According to TPSS, ordered Sn0.25Ge0.125Si0.625 (space group P3m1) has an enthalpy of formation of 0.16 eV per atom.
According to DD-RSH-CAM, interstitial C in Dy2O3 (space group Ia-3) (remark: further charges may be stable; 4f levels left out) has an ε(-/2-) − Ev of 5.55 eV and an Ec − ε(-/2-) of 1.36 eV.
According to r2SCAN+D4, Bi(HSeO3)(SeO3) (space group Cmc2_1) has an enthalpy of formation of -0.99 eV per atom.
At the PBE level, rutile TiO2 (space group P4_2/mnm) shows a cell volume per atom of 10.6 Å³ per atom. When TiO2 (P42/mnm) is measured, the volume is 10.41 Å³/atom (diffraction).
At the r²SCAN level, SrMg4Ag2 (space group I4/mmm) shows a magnetization M of 0.00 Bohr magnetons per atom.
At the r2SCAN+U level, Mn2P2O7 (space group P21/c) shows a convex hull distance ΔE_hull of 0.0 meV per atom and a ρ_calc of 3.74 g/cc. In experiments on Mn2P2O7 (monoclinic, C2/m), the density is 3.71 g/cm³ (298 K).
According to r²SCAN, Li4BaAs2 (space group R-3m) has a cell parameter a of 4.459 Å, a c-axis lattice parameter of 25.06 Å, a ρ_calc of 3.635 g/cc and a mean nearest-neighbor separation of 2.716 Å.
According to r²SCAN, Cr3Ge (space group Pm-3n) (-1.5% biaxial strain in the (111) plane) has a lowest ω_opt(Γ) (< 0 if imaginary) of 164.4 cm⁻¹.
At the PBEsol level, Ti2AuNiAl2 (space group P-6m2) shows a compression modulus of 145 GPa.
According to LDA, MgCu2Se2 (space group P-3m1) has a cell volume per atom of 16.9 Å³ per atom.
At the HSE06 level, CMn2 (space group P-3m1) shows a D(E) averaged from about 0.2 eV below to about 0.2 eV above EF of 0.342 states/eV per atom, a spin polarisation near the Fermi level of -39.81 % and a max. atomic spin moment ms of 3.148 μB.
According to r²SCAN, Sr3Al2P4 (space group C2/c) has an average LO phonon energy of 33 meV.
According to HSE06, the Ga_Zn–Ga_Zn complex in InGaZnO4 (space group P2/m) (an ordered alloy) has a pair binding energy (Ga_Zn⁺ + Ga_Zn⁺ -> (Ga_Zn-Ga_Zn)²⁺, positive means attraction) of -0.41 eV.
At the r²SCAN level, LaTiO2N (space group P1) shows a convex hull distance ΔE_hull of 28 meV per atom, an atomization energy per atom of 6.78 eV per atom and a ρ_calc of 6.28 g/cc.
According to r²SCAN, the (10-1) face of Cd5ZnO6 (space group C2/m) has a surface energy σ of 0.74 J m⁻².
At the N12 level, NaBaSeF (space group P4/nmm) (on the lattice of NaBaTeF) shows a lowest ω_opt(Γ) (< 0 if imaginary) of 15.76 cm⁻¹, a ⟨ε∞⟩ of 4.023, a polarization-averaged long-wavelength refractive index of 2.006 and an optical birefringence (extraordinary minus ordinary) of -0.114.
At the r2SCAN with HSE06 band edges level, Ta_i in beta-Si3N4 shows an Ec − ε(4+/3+) of 5.76 eV, an ε(3+/2+) − Ev of 0.71 eV, an Ec − ε(3+/2+) of 5.06 eV, an ε(2+/+) − Ev of 3.12 eV and an Ec − ε(2+/+) of 2.64 eV.
According to harmonic phonons (r2SCAN+U, with PBEsol+U's Born charges), Cu3MgAs4O14 (space group P1) (element: Cu) has an RMS displacement of Cu along one axis at 0 K (r2SCAN+U) of 0.0441 Å and an RMS displacement of Cu along one axis at 298 K (r2SCAN+U) of 0.096 Å.
According to r²SCAN, K2CuAuC4 (space group P4/mmm) has a calculated Eg^dir of 2.042 eV.
At the r²SCAN level, Sc5Ga2Te (space group I4/mcm) shows an electron population outside the atomic regions per formula unit of 0.24.
According to r2SCAN+D3(BJ), S (space group P3221) (+1.2% shear strain between [1-100] and [11-20]) (remark: without LO-TO splitting) has a highest phonon wavenumber at q = 0 (without LO–TO splitting) of 507 cm⁻¹. Experiment gives unstrained S (orthorhombic (rhombic), Fddd) a highest zone-centre phonon of 477 cm⁻¹ (100 K, Raman-active Ag internal mode, Raman scattering).
At the r²SCAN level, Gd2Fe3Ni7 (space group Cmmm) shows a maximum local moment m_max of 7.20 μB, a net magnetization of 0.22 T, an absolute spin polarisation at the Fermi level of 65 % and a min(E_non-FM) − EFM of -41 meV per magnetic atom.
At the DD-RSH-CAM level, Cu_Hg in CuHg2GaS4 (space group I-4) (site 2b at 0 0 0.5) shows an ε(0/-) − Ev of 1.00 eV and an Ec − ε(0/-) of 0.27 eV.
According to r²SCAN, Yb2Ga (space group Pnma) has an EFG Vzz (Ga) of 3.80 ×10²¹ V/m², a quadrupole asymmetry parameter for gallium of 0.69, a magnitude of CQ(Ga) of 15.7 MHz and a position of the highest-frequency peak in the gallium NQR spectrum of 8.46 MHz.
According to r2SCAN+rVV10 shifted to the HSE06 gap, K2HgSiS4 (space group C2) has a nb(589 nm) of 2.09, an index of refraction at 18° to the a-axis for a wavelength of 589 nm of 2.16 and a refractive index at 23° from [001] at a wavelength of 589 nm of 2.36.
According to r2SCAN+rVV10, cubic La2Hf2O7 (110) with a CsCl-type NdZn (110) overlayer has a shortest distance across the interface of 2.31 Å and an interface dipole potential of 1.19 eV.
According to HSE06, Sr2SnO4 (space group Cmce) (at 5 GPa) has a cell parameter a of 5.632 Å, a lattice parameter b of 12.35 Å, a c-axis lattice parameter of 5.741 Å, a ρ_calc of 5.952 g/cc, a mean nearest-neighbor separation of 2.125 Å and a minimum first-shell coordination distance d_min of O of 2.023 Å.
At the r²SCAN level, Ag2Au6Sn (space group C2/m) shows an ε1 at 633 nm of -19 and an imaginary relative permittivity (2nk) at 633 nm of 14.
At the r²SCAN level, Ca2(PO4)Cl (space group Pbcm) shows a distance between the nearest phosphorus and oxygen atoms of 1.54 Å, a distance between the nearest calcium and oxygen atoms of 2.35 Å and a distance between the nearest calcium and chlorine atoms of 2.77 Å.
According to HSE06, V_Ca in CaAg2O4 (space group I4_1/a) has an ε(3+/2+) − Ev of 0.62 eV, an Ec − ε(3+/2+) of 1.86 eV, an ε(-/2-) − Ev of 1.39 eV and an Ec − ε(-/2-) of 1.09 eV.
At the r²SCAN level, Ca3PdAs4 (space group Immm) (remark: without LO-TO splitting) shows a highest phonon wavenumber at q = 0 (without LO–TO splitting) of 253 cm⁻¹.
According to r2SCAN+rVV10 and r2SCAN, ordered Ba0.75Ca0.25Se (space group Cmmm) has a hole–LO-phonon Fröhlich coupling αh of 2.69, a stabilisation energy of the hole polaron of 64 meV, a polaron-renormalized hole effective mass of 1.3 m_e and an average LO phonon energy of 23 meV.